Simulation summary

AmS₂ (P2₁/c) by DFT-HSE06 => computed E_g 0.4 eV
Ag₃Ni₅ (Fmmm) by DFT-r2SCAN => average DOS within approximately ±0.2 eV of the Fermi level 0.863 states/eV per atom, spin polarization near E_F -66.65 %, max. atomic spin moment m_s 0.678 μB
GePtZr (F-43m) by DFT-r2SCAN => shear modulus 66.6 GPa, Young's modulus 175 GPa, Poisson coefficient 0.31, density 10.2 g/cc, bulk modulus B 157 GPa, universal elastic anisotropy index 0.27
Ag₃As (Pm-3m) by DFT-r2SCAN => C_abs/V of a small sphere in water (400–700 nm) 23 μm²/μm³, C_abs/V of a small sphere in water (700–1350 nm) 6.6 μm²/μm³
Mg₂Mn₃S₈Sc (C2/m) by DFT-r2SCAN => Mn 3d PDOS at E_F (states/eV/Mn atom) 0.29, Sc 3d PDOS at E_F (states/eV/Sc atom) 0.055, S 3p PDOS at E_F (states/eV/S atom) 0.19
MoRhW (I4mm) by DFT-r2SCAN => mean net atomic charge of W from Bader analysis 0.31 e, mean net atomic charge of Mo from Bader analysis 0.40 e, mean net atomic charge of Rh from Bader analysis -0.71 e
zircon O₄ScV, point defect Vac_V by DFT-HSE06 (remark: further charges may be stable) => ZPL energy for electron capture by the +2 charge state 2.60 eV, reorganization energy for electron capture by the q = +2 defect 1.67 eV, mean phonon energy E_ph for capture of an electron by the +2 charge state 74 meV, lower limit of the Huang-Rhys parameter for electron capture at q = +2 22.5, classical ΔE_b for nonradiative electron capture at charge +2 0.13 eV, PL peak position for radiative electron capture by the +2 charge state 0.92 eV
Ba₂O₁₃Ti₆ (C2/m) by r²SCAN+U => elastic constant C11 164 GPa, elastic constant C12 95.5 GPa, elastic constant C13 90.2 GPa, elastic constant C22 306 GPa, elastic constant C23 82.4 GPa, elastic constant C33 270 GPa
CrSe₄Te₂W₂ (P3m1) by DFT-r2SCAN (remark: not the ground state; doubtful) => computed lowest direct band-gap energy E_dir 0.725 eV
V2Zn3 (I4/mmm) by DFT-r2SCAN => d ln μ/d ln V of the magnetic moment μ 1.86, bulk modulus B 113 GPa
open-framework Si (Si24) (Cmcm), -1% equibiaxial strain in (010) by EDIP (force field) (remark: without LO-TO splitting) => highest optical phonon frequency at Γ 583 cm-1 [expt.: unstrained Si (diamond cubic, Fd-3m): highest zone-centre phonon = 520 cm⁻¹ (single crystal, micro-Raman)]
Cr (110)/VN (110) by r²SCAN+rVV10 => work of separation W_sep 4.19 J/m2, adhesion energy W_ad (capped at twice the metal's surface energy) 4.19 J/m2, Young contact angle θ_Y 70 °, interfacial separation 1.79 Å
TiVSnC (P63mc) by DFT-PBEsol => computed E_g 0.0 eV
CaPd2PSb (I4mm) by DFT-PBEsol => average DOS within approximately ±0.2 eV of the Fermi level 0.368 states/eV per atom, G_H 29.63 GPa, VRH Young's modulus 80.82 GPa, elastic stiffness constant C11 143.3 GPa, elastic stiffness constant C12 57.66 GPa, elastic stiffness constant C13 87.30 GPa
alpha-CN₂Sr (Pnma), n-type conduction by r²SCAN + SOC => max. power factor/τ (T = 300 K) 3.5 ×10¹⁰ W/(m K² s), max. power factor/τ (T = 600 K) 9.7 ×10¹⁰ W/(m K² s), max. power factor/τ (T = 900 K) 17 ×10¹⁰ W/(m K² s)
C₄H₁₂BrP (P6₃mc) by r²SCAN+rVV10 => distance between the nearest carbon and hydrogen atoms 1.09 Å, distance between the nearest carbon and phosphorus atoms 1.78 Å, distance between the nearest hydrogen and bromine atoms 2.81 Å